| crystal | symmetry | case | experimental value | method | result |
|---|---|---|---|---|---|
| titanium trisulphide | P21/m, #11 | - | band gap 1.3 eV | HSE06 | calculated minimum direct energy gap 1.08 eV |
| indium oxide hydroxide | Pmn21, #31 | - | - | HSE06 | magnetic moment per atom 0.0 μ_B/atom |
| HfS2Se2Sn | Pm, #6 | two-dimensional crystal, layer count 1 | - | PET-OMat-S+D3(BJ) (machine-learned potential) | cleavage energy 0.3 J/m^2 |
| AlSb | F-43m | at 2 GPa | AlSb (F-43m) at ambient pressure: volume 28.86 Å³/atom (diffraction) | PET-OMat-S+D3(BJ) (machine-learned potential) | V/N 28 Å³ per atom |